* orthorhombic strontium zinc bismuth arsenide (Sr2ZnBiAs) [Cmc2_1], temp. 300 K: r²SCAN+rVV10 lattice thermal conductivity 1.4 W/(m K), isotopically pure lattice thermal conductivity 1.4 W/(m K), lattice thermal conductivity in 100 nm grains 1.1 W/(m K), lattice thermal diffusivity 1.1 mm²/s, isochoric heat capacity 1.32 MJ/(m³ K), heat capacity weighted anharmonic linewidth percent of frequency 1.9
* Cs2CuMnCl6 [P4/nmm], at 300 K: r²SCAN+U+rVV10 lattice thermal conductivity (a) 0.99 W/(m K), lattice thermal conductivity (b) 0.99 W/(m K), lattice thermal conductivity (c) 0.58 W/(m K)
* orthorhombic Mg6Ge2Si [Immm], temp. 300 K: r2SCAN lattice thermal conductivity (a) 7.1 W/(m K), lattice thermal conductivity (b) 6.8 W/(m K), lattice thermal conductivity (c) 6.0 W/(m K)
* monoclinic barium calcium indium phosphide (Ba2CaIn2P4) [C2/m], temp. 300 K: r²SCAN+rVV10 lattice thermal conductivity (a) 1.8 W/(m K), lattice thermal conductivity (b) 3.4 W/(m K), lattice thermal conductivity (c) 1.7 W/(m K)
* MgZnPtO4 [Imma], at 300 K: r2SCAN lattice thermal conductivity (a) 27 W/(m K), lattice thermal conductivity (b) 49 W/(m K), lattice thermal conductivity (c) 29 W/(m K)
* monoclinic AlSe (aluminium monoselenide) [C2/m], temp. 300 K: r²SCAN+rVV10 lattice thermal conductivity (a) 2.2 W/(m K), lattice thermal conductivity (b) 15 W/(m K), lattice thermal conductivity (c) 2.9 W/(m K)
* orthorhombic Ca2MgAsP [Cmc2_1], temp. 600 K: r2SCAN lattice thermal conductivity 1.8 W/(m K), isotopically pure lattice thermal conductivity 1.8 W/(m K), lattice thermal conductivity in 100 nm grains 1.5 W/(m K), lattice thermal diffusivity 1.1 mm²/s, isochoric heat capacity 1.66 MJ/(m³ K), heat capacity weighted anharmonic linewidth percent of frequency 2.9
* trigonal FePtSbO6 [P-31c], temp. 300 K: r²SCAN+U lattice thermal conductivity (a) 15 W/(m K), lattice thermal conductivity (b) 15 W/(m K), lattice thermal conductivity (c) 10 W/(m K)
* calcite-type ScBO3 [R-3c], at 300 K: r2SCAN lattice thermal conductivity (a) 18 W/(m K), lattice thermal conductivity (b) 18 W/(m K), lattice thermal conductivity (c) 17 W/(m K); vs experiment: thermal conductivity = 23 W/(m K) (along c, 300 K, absolute steady-state longitudinal heat flow)
* hexagonal molybdenum selenide (Mo9Se11) [P6_3/m], temp. 300 K: r2SCAN (remark: metallic, and in good metals electrons carry most of the heat; the lattice part leaves out scattering by electrons, so may be too high) lattice thermal conductivity (a) 1.4 W/(m K), lattice thermal conductivity (b) 1.4 W/(m K), lattice thermal conductivity (c) 3.3 W/(m K)
* orthorhombic yttrium molybdenum oxide (YMoO3) [Pnma], temp. 300 K: r²SCAN+U lattice thermal conductivity 1.9 W/(m K), isotopically pure lattice thermal conductivity 2.0 W/(m K), lattice thermal conductivity in 100 nm grains 1.8 W/(m K), lattice thermal diffusivity 0.73 mm²/s, isochoric heat capacity 2.66 MJ/(m³ K), heat capacity weighted anharmonic linewidth percent of frequency 6.8
* orthorhombic Dy(SeO3)Cl [Pnma], temp. 600 K: r2SCAN lattice thermal conductivity 1.2 W/(m K), isotopically pure lattice thermal conductivity 1.2 W/(m K), lattice thermal conductivity in 100 nm grains 1.1 W/(m K), lattice thermal diffusivity 0.56 mm²/s, isochoric heat capacity 2.09 MJ/(m³ K), heat capacity weighted anharmonic linewidth percent of frequency 7.5
* monoclinic YOF (yttrium oxide fluoride) [P2_1/c], temp. 300 K: r2SCAN lattice thermal conductivity 7.4 W/(m K), isotopically pure lattice thermal conductivity 7.4 W/(m K), lattice thermal conductivity in 100 nm grains 5.6 W/(m K), lattice thermal diffusivity 3.0 mm²/s, isochoric heat capacity 2.42 MJ/(m³ K), heat capacity weighted anharmonic linewidth percent of frequency 1.8
* Sr3LaMnCrO8 [Amm2], at 300 K: r²SCAN+U lattice thermal conductivity (a) 6.3 W/(m K), lattice thermal conductivity (b) 6.3 W/(m K), lattice thermal conductivity (c) 5.2 W/(m K)
* monoclinic Ba2GeAs2 [P2_1/c], temp. 600 K: r²SCAN+rVV10 lattice thermal conductivity (a) 0.89 W/(m K), lattice thermal conductivity (b) 0.96 W/(m K), lattice thermal conductivity (c) 0.95 W/(m K)
* tetragonal manganese tin oxide (MnSnO4) [I-4m2], temp. 300 K: r²SCAN+U lattice thermal conductivity (a) 16 W/(m K), lattice thermal conductivity (b) 16 W/(m K), lattice thermal conductivity (c) 10 W/(m K)